crystal; space group; system; method; remark; result; expt.
La5CoPb3 intermetallic; #193; -; r2SCAN meta-GGA; -; volume per atom 32.2 Å³/atom; -
D023 Al3Hf; #139; -; r2SCAN meta-GGA; -; bulk elastic modulus 114 GPa; -
PdCo3; P-6m2; -; DFT (PBEsol); -; "D(E) averaged from about 0.2 eV below to about 0.2 eV above EF 0.994 states/eV per atom; mean carrier speed at the Fermi energy 3.006 10⁵ m/s; near-EF spin polarization -66.84 %; largest atomic spin magnetic moment 1.727 μB"; -
Fe3Al8; C2/c; (20-1) surface; r²SCAN+rVV10; -; work function φ 4.37 eV; -
TbRhSi3 (terbium rhodium silicide); #107; holes; r²SCAN + spin-orbit coupling; The undoped crystal's own electrons and holes change the coefficient by 10 μV/K or more up to 10²¹ per cm³ at 300 K, up to 10²¹ at 600 K and up to 10²¹ at 900 K, and the second set's often at heavier doping and lower temperature too. Those values hang on the overlap, and on giving electrons and holes the same relaxation time. In the DFT code and without spin-orbit coupling, HSE06 gives these bands no gap; "S at carrier concentration 1e+18 cm⁻³ and T = 600 K 5 uV/K; S at carrier concentration 1e+19 cm⁻³ and T = 600 K 5 uV/K; S at carrier concentration 1e+20 cm⁻³ and T = 600 K 5 uV/K; S at carrier concentration 1e+21 cm⁻³ and T = 600 K 4 uV/K"; -
BaHfAs2O8; #12; -; r²SCAN shifted to the HSE06 gap; -; "direct optical absorption onset E_onset at 1 μm⁻¹ 6.43 eV; calculated offset of the absorption onset above the band gap 0.32 eV; direct optical absorption onset E_onset at 10 μm⁻¹ 7.11 eV; α at 589 nm (direct transitions only) 0.00 per μm; theoretical maximum power conversion efficiency of a 0.5 μm thick solar cell from direct absorption 0.0 %"; -
CaCu5-type Cu5Y; #191; -; r2SCAN meta-GGA; -; "elastic tensor component C11 177 GPa; elastic tensor component C12 90.9 GPa; elastic tensor component C13 92.1 GPa; elastic tensor component C33 214 GPa; elastic tensor component C44 48.8 GPa"; -
TaHfO3N; #4; -; r2SCAN meta-GGA; -; "convex hull distance ΔE_hull 52 meV per atom; atomization energy per atom 7.54 eV per atom; density 10.46 g/cm3; formation energy with SOC -2.933 eV per atom"; -
Gd4Ga2O9; P21/c; at 300 K; r2SCAN meta-GGA; -; "cutoff frequency for 50% of the phonon heat transport 34 cm-1; cutoff frequency for 90% of the phonon heat transport 89 cm-1"; -
Y3TaN4 (yttrium tantalum nitride); #65; -; PET-OMAD-S (machine-learned potential); -; lowest ω_opt(Γ) (< 0 if imaginary) 112.0 cm-1; -
Au on amorphous HfSiO4; -; -; r²SCAN with HSE06 band edges; "a learned potential made the glass; doubtful"; Schottky barrier to the valence band 3.78 eV; -
Sc3Zr; Pmmn; -; r2SCAN meta-GGA; metallic, and in good metals electrons carry most of the heat; "bulk-to-shear modulus ratio 1.84; speed of longitudinal sound waves 5.37 km/s; transverse elastic wave velocity vt 3.02 km/s; average sound velocity 3.36 km/s; TD 345 K; minimum lattice thermal conductivity 0.76 W/(m K)"; -
IrPt4Pd3; I4/mmm; -; DFT (PBEsol); -; lowest ω_opt(Γ) (< 0 if imaginary) 83.34 cm-1; -
BaNi2Ge (barium nickel germanide); #194; -; DFT (PBEsol); -; ΔHf -0.39 eV per atom; -
Ba2GdB2O6Cl; #11; -; r2SCAN meta-GGA; -; "vibrational free energy at 50 K 77 meV per atom; vibrational free energy at 100 K 74 meV per atom; vibrational free energy at 200 K 60 meV per atom; vibrational free energy at 298 K 39 meV per atom; vibrational free energy at 600 K -60 meV per atom; vibrational free energy at 1000 K -244 meV per atom"; -
NaYbP2S6; P-1; -; r2SCAN meta-GGA; -; "real relative permittivity (n² − k²) at 633 nm 5.2; imaginary part of the dielectric function at 633 nm 0.34"; -
HfTe (hafnium telluride); #109; -; DFT (PBEsol); without LO-TO splitting; top zone-centre optical mode 190 cm-1; -
BaZnF4 (barium zinc fluoride); #36; K replacing Ba (K(Ba)), in the growth environment that most promotes this defect; r²SCAN with HSE06 band edges; further charges may be stable; formation energy with the Fermi level at midgap -1.19 eV; -
HfNiRhGa intermetallic; #216; -; r2SCAN meta-GGA; -; "colour parameter L* 69; a* 4; color parameter b* -7; chroma C* 8"; -
vacancy-ordered double perovskite Cs2TeI6; -; -; HSE06 hybrid DFT; -; calculated energy gap 1.77 eV; optical gap 1.59 eV (UV-vis reflectance)
Ta2Pt3 intermetallic; #156; external pressure of 12 GPa; DFT (PBEsol); -; volume per atom 15.3 Å³/atom; -
pyrochlore Ti2Lu2O7; -; external pressure of 1.5 GPa; r2SCAN meta-GGA; -; calculated energy gap 3.08 eV; -
Ca2AgAu intermetallic; #38; -; r2SCAN meta-GGA; -; "absorption cross section per unit volume of a small sphere in water from 400 to 700 nm 37 μm²/μm³; absorption cross section per unit volume of a small sphere in water from 700 to 1350 nm 6.7 μm²/μm³"; -
MgTiIrAl intermetallic; #216; -; RPA@r²SCAN; -; ΔHf -0.66 eV per atom; -
tetragonal zircon BiVO4; I41/amd; Fe on V's site; r²SCAN with HSE06 band edges; further charges may be stable; "ZPL (e⁻ capture at q = +1) 2.34 eV; relaxation energy for electron capture in charge state +1 0.81 eV; average phonon energy for electron capture in charge state +1 76 meV; lower-bound estimate of the Huang–Rhys parameter S for electron trapping in charge state +1 10.6; classical nonradiative multiphonon (NMP) barrier for electron capture in charge state +1 0.73 eV; vertical emission energy for radiative electron capture by the +1 state 1.54 eV"; -
ZrSe2S; P21/m; at 600 K; r²SCAN+rVV10; -; "frequency at which the normalised accumulated lattice thermal conductivity for 100 nm crystallites reaches 50% 58 cm-1; frequency at which the normalised accumulated lattice thermal conductivity for 100 nm crystallites reaches 90% 134 cm-1"; -
NbAu2 intermetallic; #139; -; OFR2; -; ΔHf -0.16 eV per atom; -
ScAu3Zn2 intermetallic; #164; -; r2SCAN meta-GGA; -; "imaginary part of the interband dielectric function at 0.5 eV 138; imaginary part of the interband dielectric function at 0.75 eV 72; imaginary part of the interband dielectric function at 1 eV 48; imaginary part of the interband dielectric function at 1.25 eV 27; imaginary part of the interband dielectric function at 1.5 eV 18; imaginary part of the interband dielectric function at 2 eV 12"; -
BiAlTeO6; P-31c; -; r2SCAN meta-GGA; -; "electron effective mass for density of states calculations 0.51 m₀; Nc at 300 K 9.1e+18 cm⁻³; energy difference between the first and second conduction bands 0.88 eV; mh* 0.68 m₀; effective hole mass for density of states calculations 1.1 m₀; NV (300 K) 2.8e+19 cm⁻³"; -
BaPtF6 (barium platinum fluoride); #166; electrons; HSE06 + spin-orbit coupling; -; "maximum PF/τ at 300 K 34 ×10¹⁰ W/(m K² s); maximum PF/τ at 600 K 50 ×10¹⁰ W/(m K² s); maximum PF/τ at 900 K 52 ×10¹⁰ W/(m K² s)"; -
Pd7Ge (palladium germanide); #225; -; r2SCAN meta-GGA; -; "Pd 4d contribution to N(EF) in states per eV per Pd atom 1.26; Ge 4s contribution to N(EF) in states per eV per Ge atom 0.15; Ge 4p contribution to N(EF) in states per eV per Ge atom 0.13"; -
Sr3Pt2O6 (strontium platinum oxide); #15; holes; HSE06 + spin-orbit coupling; The holes are so heavy that they may hop rather than move in bands, which the calculation assumes; "maximum PF/τ at 300 K 5.8 ×10¹⁰ W/(m K² s); maximum PF/τ at 600 K 6.5 ×10¹⁰ W/(m K² s); maximum PF/τ at 900 K 7.4 ×10¹⁰ W/(m K² s)"; -